| Compound | Space group | System | Theory | Result | expt. |
|---|---|---|---|---|---|
| CuMnO2 | #2 | - | r2SCAN | hole conductivity effective mass (directional harmonic mean) 2.151 m_e; maximum spin magnetic moment on a single atom 3.700 μ_B | ordered moment 3.05 μB (triclinic, magnetically ordered, powder, for Mn, earlier neutron diffraction) |
| B20 RuSi | - | Ga incorporated on the Si sublattice (Ga(Si)) | r2SCAN with HSE06 band edges | (0/-) thermodynamic transition level above the valence band edge 0.01 eV; (0/-) thermodynamic transition level below the conduction band edge 0.73 eV | - |
| Mn2Fe3Sb(PO4)6 | #146 | - | r2SCAN+U | C15 -0.4 GPa | - |
| Ca4Bi2O9 | #165 | - | r2SCAN | Ca RMS displacement per axis at 298 K 0.080 Å; Bi RMS displacement per axis at 298 K 0.065 Å; O RMS displacement per axis at 298 K 0.087 Å | - |
| AlTaO4 | #12 | - | r2SCAN | lowest q = 0 optical phonon frequency ν_opt (minus sign if imaginary) 96.97 cm⁻¹; one-third of the trace of the high-frequency dielectric tensor 3.647; long-wavelength index of refraction (isotropic average) 1.910 | - |
| CaLaNi2As2 | #164 | - | r2SCAN | Vzz(As) -3.84 ×10²¹ V/m²; electric field gradient asymmetry η at the arsenic nucleus 0.00; magnitude of e²qQ/h at the As site 28.9 MHz; highest-frequency As NQR line 14.4 MHz | - |
| Sr2Al2Si | #12 | - | r2SCAN | avg. Bader charge (Sr) 1.30 e; avg. Bader charge (Si) -2.43 e | - |
| TaCuGa2 | #123 | - | r2SCAN | near-Fermi-level density of states (DOS, window half-width ≈ 0.4 eV) 0.207 states/eV per atom | - |
| Au2Sb3 | P63/mmc | - | PBEsol | average volume per atom 24.5 A^3/atom | - |
| Zr6C5O | #12 | - | r2SCAN | electron-phonon coupling strength 0.37; percentage of the electron-phonon coupling constant λ from the three lowest branches 10 %; superconducting transition temperature 0.36 K; superconducting Tc from anisotropic theory 0.35 K; Tc (McMillan) 0.43 K; superconducting transition temperature from the Allen–Dynes formula 0.43 K | - |
| La7GaBi2N2 | #139 | - | r2SCAN+rVV10 | La 5d partial density of states at the Fermi level per eV per La atom 0.85; La 4f partial density of states at the Fermi level per eV per La atom 0.11; Ga 4s partial density of states at the Fermi level per eV per Ga atom 0.006; Ga 4p partial density of states at the Fermi level per eV per Ga atom 0.35; Bi 6s partial density of states at the Fermi level per eV per Bi atom 0.007; Bi 6p partial density of states at the Fermi level per eV per Bi atom 0.14 | - |
| RbTmGeTe3 | #11 | - | r2SCAN+rVV10 | electron m* (∥ b) 0.13 m_e; electron mass in a direction 5° away from the perpendicular to the b–c plane 1.5 m_e; electron effective mass along a direction 5° from [001] 5.6 m_e | - |